| Crystal | Space group | System | experiment | Functional | Remark | Result |
|---|---|---|---|---|---|---|
| Sc₂Mn₃Ni | P6₃/mmc, no. 194 | - | - | r²SCAN with spin–orbit coupling | - | spin magnetisation 0.33 T |
| antifluorite magnesium stannide | - | - | shear modulus = 34.2 GPa (single crystal, isotropic average of measured single-crystal elastic constants), C11 = 82.4 GPa (sound velocities), C12 = 20.8 GPa (sound velocities) | optB88-vdW | - | isotropic shear modulus 29.6 GPa; isotropic Young's modulus 71.9 GPa; isotropic Poisson's ratio 0.212; elastic constant C11 75.0 GPa; elastic constant C12 25.0 GPa; elastic constant C13 25.0 GPa |
| MgTa₂O₆ (magnesium tantalate) | Pbcn, no. 60 | magnesium-site lithium | - | r²SCAN with HSE06 band edges | further charges may be stable | emission width at 300 K (electron capture at charge 0) 0.74 eV |
| TiPtGe | P6̄m2, no. 187 | - | - | DFT-LDA | - | density of states within about 0.2 eV of the Fermi level 0.541 states/eV per atom; mean Fermi velocity 2.798 10⁵ m/s; Drude plasma energy (mean over directions) 2.827 eV; Drude plasma energy (in the basal plane) 2.437 eV; Drude plasma energy (along c) 3.478 eV; resistivity times mean free path, ρλ (mean over directions) 20.22 10⁻¹⁶ Ω m² |
| Ba₂LaMoO₆ | P2₁/c, no. 14 | - | - | r²SCAN+U | - | mean on site force constant (Ba) 82 N/m; mean on site force constant (La) 214 N/m; mean on site force constant (Mo) 437 N/m; mean on site force constant (O) 138 N/m |
| MgCd₂Hg₂S₅ | I4̄m2, no. 119 | magnesium-site antimony, 1 in 5 | - | DFT-LDA | doubtful: it includes the strain energy of another functional's geometry | substitution energy 4.32 eV |
| MgZrAu₄ | Cmmm, no. 65 | - | - | r2SCAN meta-GGA | - | permittivity at 633 nm (ε1) 11; permittivity at 633 nm (ε2) 15 |
| Sr3SiO | Imma | +1% biaxial strain in the (100) plane | unstrained Sr3SiO (Pnma): volume = 25.54 Å³/atom (diffraction) | PET-OMat-S+D3(BJ) (machine-learned potential) | - | volume 25.5 Å³ per atom |
| BaVO₂(PO₄) | P2₁/c, no. 14 | - | - | r2SCAN meta-GGA | - | isochoric specific heat at 298 K 0.490 J/(g K) |
| Rb₆CaO₄ | P6₃mc, no. 186 | - | - | r2SCAN meta-GGA | - | field gradient Vzz (Ca) -0.134 ×10²¹ V/m²; field gradient's asymmetry (Ca) 0.00; quadrupole coupling size (Ca) 0.132 MHz; highest NQR line (Ca) 0.028 MHz |
| Ag₁₀In₃SnSb₂ | Pm, no. 6 | - | - | HSE06 hybrid DFT | - | density of states within about 0.4 eV of the Fermi level 0.266 states/eV per atom |
| MnPd₂ | Pnma, no. 62 | at 600 K | - | r2SCAN meta-GGA | metallic, and in good metals electrons carry most of the heat; the lattice part leaves out scattering by electrons, so may be too high | lattice thermal conductivity within one 100 nm grain (a) 2.1 W/(m K); lattice thermal conductivity within one 100 nm grain (b) 1.9 W/(m K); lattice thermal conductivity within one 100 nm grain (c) 1.9 W/(m K) |
| CuCoFeF₆ | P4₂nm, no. 102 | - | - | r²SCAN+U | - | rms displacement at 298 K (Cu, c) 0.079 Å; rms displacement at 298 K (Cu, perpendicular to c) 0.103 Å; rms displacement at 298 K (Co, c) 0.079 Å; rms displacement at 298 K (Co, perpendicular to c) 0.100 Å; rms displacement at 298 K (Fe, c) 0.080 Å |
| Er₃Ru₂GaGe₂ (100) | C2/m, no. 12 | - | - | RPBE | on (100), nearest to Ge | barrier to splitting adsorbed N2 in RPBE 1.20 eV; barrier to splitting gaseous N2 in RPBE 0.63 eV; energy of N2's fragments side by side in RPBE -1.50 eV; transition-state energy for splitting N2 in RPBE 0.63 eV |
| Tl₂SrUSe₄ | P2/m, no. 10 | - | - | HSE06 hybrid DFT | - | calculated least direct gap 2.06 eV |
| Nb₂O₂(SO₄)₃ | Pna2₁, no. 33 | hydrogen interstitial | - | r²SCAN with HSE06 band edges | - | zero phonon line (hole capture at charge 0) 3.70 eV; relaxation energy (hole capture at charge 0) 0.66 eV; mean phonon energy (hole capture at charge 0) 111 meV; lower bound on the Huang Rhys factor (hole capture at charge 0) 6.0; classical barrier to nonradiative capture (hole capture at charge 0) 3.46 eV; emission peak if radiative (hole capture at charge 0) 3.03 eV |
| Sc₆GeTe₅ | C2/m, no. 12 | - | - | MACE-MPA-0 (machine-learned potential) | - | lowest optical phonon at the zone centre (negative if imaginary) 61.08 cm⁻¹ |
| Zr3Ru3GeSi2 | P-62m | - | - | DFT (PBEsol) | - | lowest optical phonon at the zone centre (negative if imaginary) 90.29 cm⁻¹ |
| CaCu₂O₃ | Pmmn, no. 59 | at 600 K | - | r2SCAN meta-GGA | - | lattice thermal conductivity 3.9 W/(m K); isotopically pure lattice thermal conductivity 3.9 W/(m K); lattice thermal conductivity in 100 nm grains 3.1 W/(m K); lattice thermal diffusivity 1.2 mm²/s; isochoric heat capacity 3.22 MJ/(m³ K); heat capacity weighted anharmonic linewidth percent of frequency 5.6 |
| Mg₂B | R3m, no. 160 | - | - | r2SCAN meta-GGA | - | electrons outside the atoms per formula unit 0.11 |
| HfTi₂Ni₄Sb₄ (001) | I4̄2m, no. 121 | terminated by HfSb₂ over 2 Ni and, on the other side, terminated by 2 Ni over Sb | - | r2SCAN meta-GGA | - | mean surface energy 1.74 J/m²; mean tensile surface stress averaged over directions 1.1 N/m |
| Sr₂Al₃Ge₄ | Cmce, no. 64 | - | - | r2SCAN meta-GGA | - | colour CIELAB (L*) 82; colour CIELAB (a*) 0.00; colour CIELAB (b*) 1; colour CIELAB (C*) 1 |
| Ag₂InF₅ | Immm, no. 71 | - | - | DFT (PBEsol) | doubtful | mean electronic relative permittivity 3.230; long-wavelength refractive index (mean over directions) 1.797 |
| Mn4Ru2Pd2CoNi3 | I4mm | - | - | r2SCAN meta-GGA | - | calculated band gap 0.00 eV |
| C₁₁H₁₁N₅O₇ | Cc, no. 9 | - | - | r²SCAN+rVV10 | - | nearest neighbours (H–N) 1.04 Å; nearest neighbours (C–H) 1.08 Å; nearest neighbours (O–N) 1.22 Å; nearest neighbours (C–O) 1.24 Å; nearest neighbours (C–N) 1.34 Å; nearest neighbours (C–C) 1.36 Å |
| C₂₂H₁₆N₂O₂ | P1̄, no. 2 | - | - | r²SCAN+rVV10 | - | electron mass (at 21° from [1−10]) 1.8 m_e; electron mass (at 7° from [110]) 2.7 m_e; electron mass (at 2° from the normal to the ab plane) 20 m_e |
| C₁₈H₂₀Cu₂I₂N₂O₄S₂ | P1̄, no. 2 | - | - | r²SCAN+rVV10 | - | electrons per atom (filled shells, N 2p) 2.9; band centre from the valence band top (filled shells, N 2p) -6.21 eV; electrons per atom (filled shells, H 1s) 0.6; band centre from the valence band top (filled shells, H 1s) -6.47 eV; electrons per atom (filled shells, Cu 3d) 9.8; band centre from the valence band top (filled shells, Cu 3d) -1.33 eV |
| Ba2MgSb2 | Cmc21 | - | - | r²SCAN+rVV10 | - | electron density of states mass 0.46 m_e; effective density of conduction states at 300 K 7.9e+18 per cm³; distance to the next conduction band 0.74 eV; hole mass 0.60 m_e; hole density of states mass 0.61 m_e; effective density of valence states at 300 K 1.2e+19 per cm³ |
| Ca₂Au₃Ga₅ | Cmc2₁, no. 36 | - | - | r2SCAN meta-GGA | - | states at the Fermi level per eV per atom of its element (Ca 3d) 0.32; states at the Fermi level per eV per atom of its element (Au 5d) 0.080; states at the Fermi level per eV per atom of its element (Ga 4s) 0.059; states at the Fermi level per eV per atom of its element (Ga 4p) 0.39 |
| GeBi₂Se₄ | R3̄m, no. 166 | at 1 GPa | - | rVV10 | - | lowest optical phonon at the zone centre (negative if imaginary) 29.07 cm⁻¹ |
| cubic K(110)/cubic RuAl(110) interface | - | - | - | r²SCAN+rVV10 | - | work of separation 1.20 J/m²; shortest distance across 2.98 Å; contact potential -2.37 eV |
| In₄Al₃As₂Sb₅ | Cm, no. 8 | - | - | HSE06 hybrid DFT | - | calculated gap between filled and empty levels 0.171 eV |